HISS predicts that MoCd4 (Im-3m) has a lowest zone-center optical phonon frequency (negative if imaginary) of 26.86 cm^-1. r2SCAN + SOC predicts that Ba₄GdO₈Sb (Cmmm) has a spin magnetisation of 0.34 T. r2SCAN+rVV10 predicts that C₂H₃AgN₄ (C2/c) has a closest C–H contact distance of 1.09 angstrom, a closest N–N contact distance of 1.30 angstrom, a closest C–N contact distance of 1.33 angstrom and a closest Ag–N contact distance of 2.21 angstrom. r2SCAN+rVV10 gives SbSeTe (C2/m) a shear modulus G of 13 GPa and a Young's modulus (Y) of 34 GPa. r2SCAN + SOC predicts that AsNbO₅ (P4/n) has a VB spin splitting of 0.00 meV, a coefficient α of the SOC-induced valence-band spin splitting of 0.00 eV Å, a conduction-electron spin splitting of 0.00 meV and a SOC-induced spin-splitting parameter α (conduction band) of 0.00 eV Å. r2SCAN+U gives MnIn11W12O48 (Cmmm) (remark: the magnetic order is undecided) a magnetic moment of 0.2 μB/atom. r²SCAN predicts that Ba₄GeS₄Se₄Si (Pm) (under uniaxial strain of +1.5% in the [010] direction, other dimensions fixed) has a lowest zone-center optical phonon frequency (negative if imaginary) of 47.93 cm^-1, an average high-frequency dielectric constant of 4.761 and a polarization-averaged long-wavelength refractive index of 2.182. r2SCAN+rVV10 predicts that Sn₀.₅₂In₀.₂W₀.₁₈Zn₀.₁O₁.₉₈ glass (remark: a learned potential made the glass) has a harmonic phonon specific heat at 100 K of 0.161 J/(g K), a harmonic phonon specific heat at 150 K of 0.232 J/(g K), a harmonic phonon specific heat at 200 K of 0.287 J/(g K), a harmonic phonon specific heat at 250 K of 0.329 J/(g K), a harmonic phonon specific heat at room temperature of 0.359 J/(g K) and a harmonic phonon specific heat at 400 K of 0.400 J/(g K). r2SCAN+D3(BJ)-ATM gives B₅CMo₁₀ (F222) (large pair separation) (remark: doubtful: it includes the strain energy of another functional's geometry) a pair association energy (negative favors association) of -0.017 eV. r2SCAN+rVV10 gives CaF₁₀Te₂ (C2/c) a CBM effective mass of 1.60 mₑ. r²SCAN predicts that InLuRh (Pnma) has an Im ε_inter at ħω = 3 eV of 15 and an Im ε_inter at ħω = 5 eV of 6.4. r²SCAN gives Ni₃RuTi₈ (P4/mmm) an unscreened Drude plasma energy of 3.89 eV, a lowest unscreened intraband plasma energy over electric-field directions of 2.62 eV, an energy of the lowest-lying plasmon of 15.62 eV, a fraction of incident sunlight absorbed by an opaque specimen of 40 %, a daylight transmission at 10 nm thickness of 18 % and a width of the photon-energy range with hyperbolic dispersion of 0.00 eV. r²SCAN predicts that Cr₃GaMn₂S₈ (R3̄m) (calculated at 300 K) has a lattice component of thermal conductivity (κl) of 11 W/mK, an isotopically pure lattice thermal conductivity of 11 W/mK, a lattice thermal conductivity κL for 100 nm grains of 5.0 W/mK, a lattice thermal diffusivity (D_lat) of 5.6 mm²/s, a ρc_v of 1.98 MJ/(m³ K) and an anharmonic phonon line width in % of frequency (heat-capacity-weighted average) of 0.94. r²SCAN predicts that AgAl₂Cr (P4/mmm) has a formation enthalpy of -0.1 eV atom⁻¹. DFT-LDA predicts that Pb4CdTeSe4 (I4/m) (remark: doubtful: the cell and its end members may not have kept one structure) has a ΔE_mix vs. I4/m Pb₄CdTe₅ and I4/m Pb₄CdSe₅ of 10.77 meV/atom. r²SCAN gives Ca₅Mg₆Y (Immm) a closest Y–Mg contact distance of 3.34 angstrom and a closest Ca–Mg contact distance of 3.37 angstrom. r²SCAN gives orthorhombic O₃SrTc a formation energy relative to the convex hull of 0.0 meV/atom, a cohesive energy of the solid of 5.74 eV atom⁻¹ and a theoretical density of 6.27 g/cm^3. HSE06+D3 predicts that a sheet of GaInSTe (R3m) (2 layers thick) has an energy of cleavage of 0.2 J/m². HSE predicts that Cl₄Cs₂I₂U (I4/mmm) has a calculated minimum direct energy gap of 3.08 eV. r2SCAN+rVV10 predicts that Cl₁₁CoLa₆ (P4₂/n) has an EFG Vzz (Co) of 21.8 ×10²¹ V/m², a quadrupole asymmetry parameter for cobalt of 0.14, a modulus of the cobalt nuclear quadrupole coupling e²Qq/h of 221 MHz and a highest pure quadrupole resonance frequency of cobalt of 47.3 MHz. r²SCAN gives Ba₂BiO₆Pt (Fm3̄m) a shear modulus G of 67.1 GPa, a Young's modulus (Y) of 160 GPa, a transverse contraction ratio of 0.19, a theoretical density of 8.57 g/cm^3, a bulk modulus of elasticity of 85.8 GPa and an AU of 0.46. r²SCAN predicts that CuInRhSc (F4̄3m) has an unscreened Drude plasma energy of 5.56 eV, an energy of the lowest-lying plasmon of 12.94 eV, a plasmonic quality factor −ε1/ε2 at 633 nm of 0.15, a fraction of incident sunlight absorbed by an opaque specimen of 42 %, a daylight transmission at 10 nm thickness of 40 % and an average interband contribution to Im(ε) in the 800–2500 nm range of 25. r2SCAN with HSE06 band edges predicts that a Cu substitutional on Zn (Cu_Zn) in zinc cyanamide (ZnCN₂) (I4̄2d) has an unpaired electron count at charge +1 of 2, an unpaired electron count at charge 0 of 1 and an unpaired electron count at charge -1 of 0.00. r²SCAN predicts that YAg6In6 (Immm) has a real part ε1 of the complex permittivity for 633 nm light of -12 and an imaginary part of the dielectric function at 633 nm of 29. optPBE-vdW gives ClScSe (Pmmn) (lattice fixed to that of ScSCl) a calculated energy gap of 1.2 eV. In the lab, BN (hexagonal, AA' stacking, P63/mmc) shows a highest zone-centre phonon of 1366 cm⁻¹ (Raman spectroscopy). non-SCC DFTB (tight binding) gives w-BN (P63mc) (remark: without LO-TO splitting) an ω_max(Γ) of 962 cm^-1. SevenNet-l3i5 (machine-learned potential) predicts that BeS₂Zn (I4̄2d) (remark: without LO-TO splitting) has an ω_max(Γ) of 543 cm^-1. HSE predicts that GeO₆V₂ (P1̄) has a calculated energy gap of 1.9 eV. r²SCAN predicts that a dilute Y solute in P₄Rh₆Sc (P6̄) (remark: it replaces Sc) has an enthalpy of solution at saturation of 0.02 eV and a solute misfit volume of 2.8 Å³ per solute atom. r2SCAN + SOC gives RbS₄Sn (P2₁/c) a VB spin splitting of 0.00 meV, a coefficient α of the SOC-induced valence-band spin splitting of 0.00 eV Å, a conduction-electron spin splitting of 0.00 meV and a SOC-induced spin-splitting parameter α (conduction band) of 0.00 eV Å. HSE gives In₂MgS₂SeTe (P1) a calculated energy gap of 2.2 eV. r2SCAN with HSE06 band edges predicts that an As substitutional on Si (As_Si) in B₁₂MgSi₂ (Pnma) (4c position, (x, y, z) = (0.42, 0.25, 0.1), growth chemical potentials minimizing the defect's E_form) has a ΔEf(q = +1) with the Fermi energy at the VBM of -0.71 eV and a ΔEf(q = 0) with the Fermi energy at the VBM of 1.84 eV.